{"formula": "monoclinic BaLa2RuO7", "sg": "No. 14", "xc": "DFT (r2SCAN)", "shear modulus [GPa]": 52.5, "Young modulus [GPa]": 134, "Poisson coefficient": 0.28, "crystal density [g/cc]": 6.60, "bulk modulus −V(∂P/∂V) [GPa]": 97.4, "elastic anisotropy (universal index)": 0.17}
{"formula": "tetragonal CaHfAu4", "sg": "No. 123", "xc": "DFT (r2SCAN)", "shear modulus [GPa]": 40.7, "Young modulus [GPa]": 109, "Poisson coefficient": 0.34, "crystal density [g/cc]": 14.3, "bulk modulus −V(∂P/∂V) [GPa]": 113, "elastic anisotropy (universal index)": 1.5}
{"formula": "tetragonal Ti4PdSi", "sg": "No. 124", "xc": "DFT (r2SCAN)", "CIELAB lightness L*": 77, "CIELAB red-green coordinate a*": 4, "b* coordinate in CIELAB colour space": 1, "chroma C*": 4}
{"formula": "3R-copper indium oxide", "xc": "hybrid DFT (HSE06)", "static dielectric constant κ": 7.7}
{"formula": "monoclinic iodine dioxide (IO2)", "sg": "No. 14", "xc": "r2SCAN+rVV10 shifted to the HSE06 gap", "n(0)": 2.30, "electronic part of the relative permittivity (ε_el)": 5.27, "589 nm refractive index": 2.42, "birefringence Δn at long wavelengths": 0.314, "birefringence at 589 nm": 0.373, "direct absorption onset at α = 1 μm⁻¹ [eV]": 3.00}
{"formula": "triclinic KHgBiBr3Cl3", "sg": "No. 1", "xc": "MACE-MPA-0 (machine-learned potential)", "polycrystalline shear modulus in the Voigt-Reuss-Hill approximation [GPa]": 3.19, "E_Hill [GPa]": 8.22, "polycrystalline Poisson's ratio ν (Hill average)": 0.290, "polycrystalline longitudinal sound velocity [km/s]": 1.658, "transverse sound velocity v_t of the polycrystalline aggregate [km/s]": 0.902, "Debye temperature derived from elastic moduli [K]": 89.56}
{"formula": "CeNi2B2C", "sg": "I4/mmm", "xc": "DFT (r2SCAN)", "remark": "without LO-TO splitting", "highest Γ-point phonon frequency [cm-1]": 1255}
{"formula": "orthorhombic RbCu2VS4", "sg": "No. 40", "case": "N at the S position, crystallographic site 4b, atomic coordinates (0.25, 0.3, 0.51)", "xc": "r2SCAN with HSE06 band edges", "number of unpaired electrons (q = 0)": 1, "number of unpaired electrons (q = -1)": 0.00}
{"formula": "hexagonal molybdenum ditelluride (MoTe2)", "sg": "No. 187", "case": "H at an interstitial site", "xc": "r2SCAN+rVV10 with HSE06 band edges", "ZPL (h⁺ capture at q = 0) [eV]": 0.99, "Franck–Condon relaxation energy on hole trapping by the 0 charge state [eV]": 0.07, "photoluminescence peak energy for radiative recombination of a valence-band hole with the defect in charge state 0 [eV]": 0.93, "photoluminescence linewidth at 300 K for recombination of a valence-band hole with the defect in charge state 0 [eV]": 0.14}
{"formula": "GaTi3N4", "sg": "Pm-3m", "case": "(310) surface", "xc": "DFT (r2SCAN)", "surface energy σ [J/m²]": 1.32}
{"formula": "monoclinic Tl2InGaBr4", "sg": "No. 10", "xc": "r2SCAN+rVV10", "m_h* (6° from c) [m_e]": 0.35, "hole effective mass perpendicular to that direction [m_e]": 0.34}
{"formula": "tetragonal Y4IrAg3", "sg": "No. 123", "xc": "DFT (r2SCAN)", "B_0 [GPa]": 84}
{"formula": "monoclinic Cs2PdBi2", "sg": "No. 15", "xc": "hybrid DFT (HSE06)", "computed largest spacing between adjacent energy levels near the Fermi level [eV]": 1.035, "computed energy gap between occupied and unoccupied states [eV]": 1.035}
{"formula": "rhombohedral Ag6VF12", "sg": "No. 148", "xc": "DFT (r2SCAN)", "number of 4d electrons per silver atom in filled states": 9.7, "occupied Ag 4d band centre relative to the VBM [eV]": -1.54, "number of 3d electrons per vanadium atom in filled states": 2.7, "occupied V 3d band centre relative to the VBM [eV]": -5.39, "number of 2p electrons per fluorine atom in filled states": 5.6, "occupied F 2p band centre relative to the VBM [eV]": -4.57}
{"formula": "rhombohedral Ba2Pd6GaAs", "sg": "No. 166", "xc": "DFT (PBEsol)", "computed VBM–CBM gap [eV]": 0.00}
{"formula": "tetragonal CuBe2GaTe4", "sg": "No. 82", "case": "(103) surface", "xc": "r2SCAN+rVV10", "surface energy σ [J/m²]": 0.65}
{"formula": "C28H10F8Se4", "sg": "P21/c", "xc": "r2SCAN+D3(BJ)", "remark": "doubtful", "average electron effective mass [m_e]": 4.24}
{"formula": "tetragonal ErOs2Si2", "sg": "No. 139", "lab value": "volume = 16.31 Å³/atom (diffraction)", "xc": "SCAN+rVV10", "average volume per atom [A^3/atom]": 16.1}
{"formula": "CaLaNi10", "sg": "P6/mmm", "case": "double counting: fixed, kelvin: 600", "xc": "PBEsol+DMFT at 600 K with a fixed double counting", "proportion of states on the magnetic ions at the poorer edge of the DMFT band gap, defined as 0 if the gap is absent or set by a broad band [%]": 0.00}
{"formula": "trigonal LaLiCdAs2", "sg": "No. 156", "xc": "DFT (PBEsol)", "computed minimum direct band gap [eV]": 0.994}
{"formula": "rhombohedral TaNbV2O6", "sg": "No. 146", "xc": "DFT (r2SCAN)", "computed VBM–CBM gap [eV]": 0.00}
{"formula": "monoclinic Fe(CH6N3)2(SO4)2F", "sg": "No. 15", "xc": "hybrid DFT (HSE06)", "computed smallest direct gap [eV]": 3.29}
{"formula": "tetragonal In3PBi2", "sg": "No. 123", "xc": "DFT (LDA)", "remark": "doubtful: it includes the strain energy of another functional's geometry", "E_f [eV/atom]": 0.13}
{"formula": "rhombohedral Sm6WO12", "sg": "No. 148", "xc": "DFT (r2SCAN)", "remark": "4f moments left out", "net spin moment [Bohr magnetons per atom]": 0.00}
{"formula": "TaNbNiPt", "sg": "P4mm", "xc": "DFT (r2SCAN)", "E_f [eV/atom]": -0.42}
{"formula": "trigonal Pt3CuAg2", "sg": "No. 164", "xc": "DFT (r2SCAN)", "elastic modulus c11 [GPa]": 327, "elastic modulus c12 [GPa]": 139, "elastic modulus c13 [GPa]": 127, "elastic modulus c33 [GPa]": 286, "elastic modulus c44 [GPa]": 40.0, "elastic modulus c14 [GPa]": 17.4}
{"formula": "Ni0.75Fe0.25Ta2O6", "sg": "No. 136", "case": "random alloy", "xc": "r2SCAN+U", "mixing energy per atom (ΔE_mix) [meV atom⁻¹]": 0.5, "mixing enthalpy interaction parameter [eV per shared site]": 0.025, "crystal density [g/cc]": 8.35, "excess volume relative to Vegard's law [%]": 0.0}
{"formula": "tetragonal Pt9Zn2Sb", "sg": "No. 123", "xc": "DFT (r2SCAN)", "N_5d(E_F) of Pt in states/(eV·Pt atom)": 0.67, "N_3d(E_F) of Zn in states/(eV·Zn atom)": 0.009, "N_5s(E_F) of Sb in states/(eV·Sb atom)": 0.013, "N_5p(E_F) of Sb in states/(eV·Sb atom)": 0.11}
{"formula": "tetragonal TiNb2Si2", "sg": "No. 127", "xc": "DFT (r2SCAN)", "abs. cross section per particle volume (small sphere in water, 400–700 nm) [μm²/μm³]": 13, "abs. cross section per particle volume (small sphere in water, 700–1350 nm) [μm²/μm³]": 4.2}
{"formula": "rhombohedral NaTbS2", "sg": "No. 166", "case": "electrons", "xc": "hybrid DFT (HSE06)", "Seebeck coefficient at 900 K and a carrier concentration of 1e+18 cm⁻³ [μV K⁻¹]": -674, "Seebeck coefficient at 900 K and a carrier concentration of 1e+19 cm⁻³ [μV K⁻¹]": -476, "Seebeck coefficient at 900 K and a carrier concentration of 1e+20 cm⁻³ [μV K⁻¹]": -281, "Seebeck coefficient at 900 K and a carrier concentration of 1e+21 cm⁻³ [μV K⁻¹]": -114}
{"formula": "monoclinic K2Pb2Te2S", "sg": "No. 12", "xc": "r2SCAN+rVV10", "principal component of the electric field gradient at the potassium site [×10²¹ V/m²]": 2.37, "η_Q(K)": 0.85, "magnitude of the K quadrupole coupling constant [MHz]": 3.45, "highest ν_NQR(K) [MHz]": 1.92, "principal component of the electric field gradient at the lead site [×10²¹ V/m²]": 12.0, "η_Q(Pb)": 0.83}
{"formula": "hexagonal ZrAuGa", "sg": "No. 187", "xc": "r2SCAN+rVV10", "E_f [eV/atom]": -0.68}